DFT results

| crystal | symmetry | case | observed | method | remark | result |
|---|---|---|---|---|---|---|
| orthorhombic Fe8Ge2B3 | Pmmn | - | - | r²SCAN | - | slope of ln(magnetic moment) vs. ln(volume) 0.92; hydrostatic bulk modulus 183 GPa |
| film of trigonal ZrTe2(0001) on tetragonal SnF4(001) | - | - | - | r2SCAN+rVV10 | - | shortest distance across the interface 3.00 Å; interface dipole -1.99 eV |
| scheelite-type scandium vanadate | - | - | ScVO4 (I41/amd): optical gap = 3.49 eV (77 K, lowest band of the luminescence excitation spectrum) | HSE | - | calculated E_g (direct) 3.98 eV; calculated E_g (with SOC) 3.98 eV |
| orthorhombic RbCdZrF7 | Cmcm | n-type conduction | - | HSE06+SOC | - | largest ratio of power factor to scattering time at 300 K 3.2 ×10¹⁰ W/(m K² s); largest ratio of power factor to scattering time at 900 K 15 ×10¹⁰ W/(m K² s) |
| CsFeSiO4 | Pna21 | - | - | r2SCAN+U | - | mass density 3.83 g cm⁻³; energy relative to the most stable decomposition products -30 meV/atom |
| orthorhombic lithium orthothiostannate (Li4SnS4) | Pnma | - | - | r²SCAN | - | effective hole mass along the crystallographic c axis 0.61 m_0; m_h* along b 2.1 m_0; hole effective mass along [100] 2.9 m_0 |
| monoclinic V6O7F5 | C2 | - | - | HSE | - | largest magnitude of the magnetisation integrated over one V-centred atomic sphere 1.50 μB |
| orthorhombic PaZr2 | Cmcm | (151) surface | - | r2SCAN+rVV10 | - | E_surf 2.05 J/m^2 |
| monolayer MoTeS stacked on monolayer HfNI | - | - | - | r2SCAN+rVV10 | - | adhesion energy 16.7 meV/Å²; van der Waals gap 3.58 Å; interface dipole 0.141 eV |
| CuMg14AlO16 | P4/mmm | - | - | r2SCAN+SOC | The undoped crystal's own electrons and holes change the coefficient by 10 μV/K or more up to 10¹⁹ per cm³ at 900 K, and the second set's often at heavier doping and lower temperature too. Those values, of which some even have their sign reversed, hang on the gap, and on giving electrons and holes the same relaxation time. r2SCAN usually makes a gap too narrow. HSE06 gives these bands a gap of 2.36 eV | a-axis electrical conductivity per relaxation time σ/τ of the undoped material at 600 K 0.00075 ×10¹⁸ per Ω m s; a-axis electrical conductivity per relaxation time σ/τ of the undoped material at 900 K 0.026 ×10¹⁸ per Ω m s; intrinsic c-axis conductivity per unit relaxation time (σ_c/τ) at T = 600 K 0.0010 ×10¹⁸ per Ω m s; intrinsic c-axis conductivity per unit relaxation time (σ_c/τ) at T = 900 K 0.035 ×10¹⁸ per Ω m s |
| orthorhombic Sr2CaN | Immm | - | - | r2SCAN+rVV10 | - | reflectance at 450 nm 23 %; reflectance at 550 nm 21 %; reflectance at 633 nm 20 %; reflectance at 650 nm 21 % |
| triclinic BiFe2SnO6 | P1 | - | - | r2SCAN+U | - | effective density of states at the valence band edge at 300 K 5.9e+20 cm⁻³; energy offset ΔE to the next same-spin valence band 0.76 eV; E_VBM − E_VBM(opposite spin) 0.69 eV |
| K2CaMg2Te4 | C2/m | - | - | r²SCAN | doubtful | direction-averaged hole mass m_h (harmonic mean) 0.801 m_0 |
| monoclinic Ca2CrN2 | C2/m | - | - | r2SCAN+SOC | - | m_orb(Cr) for M ∥ b -0.018 μB |
| tetragonal HfNi15Si4 | P4/mmm | - | - | r²SCAN | - | ε″ (interband, 3 eV) 11; ε″ (interband, 5 eV) 8.7 |
| monoclinic titanium tetrafluoride (TiF4) | P21/c | - | - | r2SCAN+rVV10 | - | 3d orbital population per Ti atom (occupied states) 1.7; occupied Ti 3d band center relative to the valence band maximum -2.42 eV; 2p orbital population per F atom (occupied states) 5.5; occupied F 2p band center relative to the valence band maximum -1.44 eV |
| cubic PdAu2In | Fm-3m | - | - | r2SCAN-L | - | density of states N(E) averaged over approximately E_F ± 0.2 eV 0.341 states/eV per atom; average Fermi velocity 11.27 10⁵ m/s; energy per atom referenced to the P4/mmm structure 55.50 meV/atom |
| triclinic BiZn2VO6 | P-1 | - | - | r²SCAN | - | Fröhlich hole–LO-phonon coupling constant α 4.88; Fröhlich polaron binding energy for holes 262.0 meV; mode-averaged longitudinal polar-optical phonon energy 50 meV; optical dielectric constant entering the Fröhlich polaron model 4.61; static dielectric constant ε_0 in the Fröhlich polaron model 14.9 |
| SnSb2Te4 on phosphorene | - | - | - | r2SCAN+rVV10 with HSE06 band edges | this method failed a lab check: barrier for holes | valence band lineup (bottom layer measured from the top layer) -0.336 eV |
| triclinic C15H16BrNO5 | P-1 | - | - | r2SCAN+SOC | - | spin-orbit-induced spin splitting in the valence band 0.00 meV; linear spin-splitting coefficient for holes 0.00 eV Å; SOC-induced conduction-band spin splitting 0.00 meV; CB spin-splitting coefficient α 0.00 eV Å |
| rhombohedral AgBiP2Se6 | R-3 | I_Se, 18f site, fractional coordinates 0.0, 0.37, 0.63 | - | r2SCAN+rVV10 with HSE06 band edges | further charges may be stable | transition level (−/+) above E_v 1.07 eV; transition level (−/+) below E_c 0.98 eV |
| trigonal ZnCoMnF6 | P-31c | - | - | r2SCAN+U | - | 3d orbital population per Zn atom (occupied states) 10; occupied Zn 3d band center relative to the valence band maximum -4.55 eV; 3d orbital population per Co atom (occupied states) 7.1; occupied Co 3d band center relative to the valence band maximum -2.56 eV; 3d orbital population per Mn atom (occupied states) 5.1; occupied Mn 3d band center relative to the valence band maximum -1.74 eV |
| orthorhombic AcPuO5 | Immm | - | - | r²SCAN | - | energy offset ΔE to the next same-spin valence band 0.13 eV |
| ZrTi6Bi6 | P6/mmm | - | - | r²SCAN | - | shear modulus G 54.9 GPa; Young's modulus E 138 GPa; ν 0.25; mass density 9.65 g cm⁻³; hydrostatic bulk modulus 93.0 GPa; Ranganathan–Ostoja-Starzewski anisotropy index 0.17 |